Compound	Symmetry	Case	Method	Remark	Result	experiment
BaHfB₂O₆	R3̄c, no. 167	temperature: 300 K	r2SCAN	-	median free path (heat carriers) 5.3 nm; median speed (heat carriers) 2.1 km/s; median lifetime (heat carriers) 2.8 ps	-
MoNb₃O₈(010) surface	Cm, no. 8	outermost layer MoNb3O8, subsurface MoNb3O8	r2SCAN	-	outer atoms move out from slab middle (Nb) -0.15 Å; outer atoms move out from slab middle (Mo) -0.09 Å	-
Mo₄ThRb₄O₁₆	C2/c, no. 15	F_O defect, at (0.18, 0.29, 0.08), Wyckoff 8f, defect E_form minimized over allowed chemical potentials	r²SCAN with HSE06 band edges	-	formation energy with Fermi level in mid gap -0.02 eV	-
Ta₉Co₂S₆(101̄0) surface	P6̄2m, no. 189	outermost layer Ta, subsurface Ta and S and, on the other side, outermost layer TaS₂, subsurface Ta	r2SCAN	-	mean surface energy 1.18 J/m²; mean tensile surface stress averaged over directions -0.4 N/m	-
Sr2TmNbO6	Imm2	-	r2SCAN	-	distance to the next valence band 0.00 eV	-
ordered MgS₀.₅Se₀.₂₅Te₀.₂₅	Pm, no. 6	-	PBEsol	-	calculated band gap 1.9 eV	-
TlMgY	P6̄2m, no. 189	p-type carriers	r²SCAN + spin-orbit coupling	The undoped crystal's own electrons and holes change the coefficient by 10 μV/K or more up to 10²⁰ per cm³ at 300 K, up to 10²⁰ at 600 K and up to 10²¹ at 900 K, and the second set's often at heavier doping and lower temperature too. Those values, of which some even have their sign reversed, hang on the overlap, and on giving electrons and holes the same relaxation time. r2SCAN can close a real gap. HSE06 gives these bands no gap	Seebeck coefficient at 300 K (doping 1e+18 per cm³) -27 μV/K; Seebeck coefficient at 300 K (doping 1e+19 per cm³) -27 μV/K; Seebeck coefficient at 300 K (doping 1e+20 per cm³) -21 μV/K; Seebeck coefficient at 300 K (doping 1e+21 per cm³) 25 μV/K	-
ordered ReSTe₀.₅Se₀.₅	Imm2, no. 44	-	LAK	-	volume 21 Å³/atom	-
Cu₇Sc₂	R3̄m, no. 166	-	r2SCAN	-	reflectance (450 nm) 46 %; reflectance (550 nm) 55 %; reflectance (633 nm) 59 %; reflectance (650 nm) 61 %	-
zinc monosulfide (ZnS)	P3m1, no. 156	under biaxial strain of -1% in the (101̄0) plane	r2SCAN	without LO-TO splitting	top optical phonon 347 cm-1	unstrained ZnS (F-43m): highest zone-centre phonon = 277.5 cm⁻¹ (16 K, Raman scattering)
RbMnOsO6	P312	-	r2SCAN	-	calculated band gap 0.7 eV	-
BaH₂P₂O₆·2H₂O	C222₁, no. 20	-	r²SCAN shifted to the HSE06 gap	-	refractive index at long wavelengths 1.62; electronic permittivity 2.62; refractive index at 589 nm 1.63; birefringence at long wavelengths 0.035; birefringence at 589 nm 0.034; Abbe number 65	-
Zr2PdAs2	P63/mmc	-	r2SCAN	-	colour CIELAB (L*) 77; colour CIELAB (a*) -2; colour CIELAB (b*) 6; colour CIELAB (C*) 6	-
Mg₂BaLi₂Si₂	R3̄m, no. 166	n-type carriers	HSE06 + spin-orbit coupling	-	highest power factor over relaxation time (300 K) 10 ×10¹⁰ W/(m K² s); highest power factor over relaxation time (600 K) 25 ×10¹⁰ W/(m K² s); highest power factor over relaxation time (900 K) 42 ×10¹⁰ W/(m K² s)	-
Zn₂Ni₅Nb	I4/mmm, no. 139	-	r2SCAN	-	quadrupole coupling size (Zn) 5.83 MHz; highest NQR line (Zn) 1.75 MHz	-
Bi₂Ga₂Cs	I4/mmm, no. 139	-	r²SCAN+rVV10	-	absorption of a small sphere in water (400 to 700 nm) 13 μm²/μm³; absorption of a small sphere in water (700 to 1350 nm) 6.3 μm²/μm³	-
hafnium(IV) sulfide (HfS₂)	R3̄m, no. 166	-	r²SCAN+rVV10	-	rms displacement along one axis at 0 K (Hf) 0.035 Å; rms displacement along one axis at 0 K (S) 0.049 Å	-
K3Pm2AcSe6	C2/m	-	r²SCAN+rVV10 shifted to the HSE06 gap	-	refractive index at 589 nm (perpendicular to the ab plane) 2.28; refractive index at 589 nm (along b) 2.45; refractive index at 589 nm (along a) 2.45	-
CaNaB₅O₉	P2₁/c, no. 14	-	r2SCAN	-	bulk modulus 60 GPa	-
C18H15ClN4O2	P-1	-	r²SCAN+rVV10	-	electron density of states mass 3.4 m_e; effective density of conduction states at 300 K 1.6e+20 per cm³; distance to the next conduction band 0.01 eV; hole mass 15 m_e; hole density of states mass 9.7 m_e; effective density of valence states at 300 K 7.5e+20 per cm³	-
alpha-thorium dicarbide	C2/c, no. 15	-	r2SCAN	-	shear modulus 52 GPa; Young's modulus 136 GPa	-
Al₄Zn₃PdY₂	P4̄m2, no. 115	-	r2SCAN	-	interband ε2 (0.5 eV) 57; interband ε2 (0.75 eV) 30; interband ε2 (1 eV) 26; interband ε2 (1.25 eV) 22; interband ε2 (1.5 eV) 19; interband ε2 (2 eV) 19	-
RhPS₄	P1̄, no. 2	-	r²SCAN + spin-orbit coupling	The undoped crystal's own electrons and holes change the coefficient by 10 μV/K or more up to 10¹⁸ per cm³ at 900 K, and the second set's often at heavier doping and lower temperature too. Those values hang on the gap, and on giving electrons and holes the same relaxation time. r2SCAN usually makes a gap too narrow. HSE06 gives these bands a gap of 2.11 eV	undoped Seebeck coefficient (900 K) 7 μV/K	-
CuZnSi₂O₆	R3, no. 146	-	r2SCAN	-	density of states within about 0.2 eV of the Fermi level 0.351 states/eV per atom; spin polarisation near the Fermi level -100 %; largest spin moment on one atom 0.661 μB	-